Simulation summary

When tetragonal Pt-Cu-Al compound Pt2CuAl (space group I-4m2, tetragonal) is calculated with SevenNet-l3i5 (machine-learned potential), the Voigt–Reuss–Hill shear modulus is 29.34 GPa, the Young's modulus (Voigt–Reuss–Hill average) is 83.64 GPa, the elastic constant C11 is 227.2 GPa, the elastic constant C12 is 201.1 GPa, the elastic constant C13 is 151.9 GPa and the elastic constant C33 is 227.8 GPa.
When F2Pb (space group Fm-3m) is calculated with DFT (LDA), the enthalpy of formation is -2.50 eV/atom. As measured, F2Pb (Fm-3m) has a formation enthalpy of -676.13 kJ/mol (beta).
We ran DFT-PBEsol on AuCu I and found that its K_0 is 175 GPa. Experiment gives AuCu (alloy, Fm-3m) a bulk modulus of 163 GPa ((C11+2C12)/3 from measured elastic constants).
We ran TPSS on cubic Mg2Si ((110) biaxial strain, ε_∥ = +1%, ε_⊥ = 0) (remark: doubtful: the gap is so narrow that the bands may be crossed or inverted) and found that its theoretical smallest direct gap is 1.890 eV. Experimentally, unstrained Mg2Si (Fm-3m) has a smallest direct gap of 2.17 eV (roughly, at 77 K, by reflectivity).
We ran DFT-PBE on triclinic nickel iron sulfide NiFeS15 (space group P1, triclinic) and found that its cell volume per atom is 30.5 Å³/atom.
When Zn2SSe (space group P-4m2) is calculated with DFT-PBEsol, the theoretical smallest direct gap is 1.545 eV.
When orthorhombic sodium beryllium chloride Na2BeCl4 (space group Pmn21, orthorhombic) is calculated with DFT (r2SCAN), the cell volume per atom is 26.9 Å³/atom.
When rhombohedral Tl2TeCl6 (space group R-3, rhombohedral) is calculated with r²SCAN+rVV10, the magnetic moment per atom is 0.00 Bohr magnetons per atom.